Calculated properties

Compound & Symmetry & System & Method & Result & expt. \\
\hline
NH$_3$F & R$\bar{3}$m, no. 166 & - & r2SCAN+rVV10 & density ρ 1.52 g/cc; energy above the lowest-energy combination of other phases 129 meV per atom; energy of cohesion 3.43 eV per atom & - \\
CsCaNi$_4$As$_4$ & P4/mmm, no. 123 & - & DFT (PBE) & ΔH$_f$ -0.5 eV per atom & - \\
MnFeCo$_2$Pt$_2$Ni$_2$ & P4mm, no. 99 & superlattice with 1/1 periodicity & PET-OMat-S (machine-learned potential) & bulk elastic modulus 177 GPa & - \\
KAg$_2$PS$_4$ & I$\bar{4}$2m, no. 121 & - & r2SCAN meta-GGA & volume per atom 23 Å^3/atom & volume = 22.56 Å³/atom (diffraction) \\